Calculated properties

formula, space group, case, experiment, functional, calculated minimum direct band gap [eV]
epsilon-indium(II) selenide, P-6m2, -2% strain applied along the [0001] axis, "unstrained InSe (P-6m2): band gap 1.31 eV (4 K, near-band-edge photoluminescence peak)", M06-HF, 5.720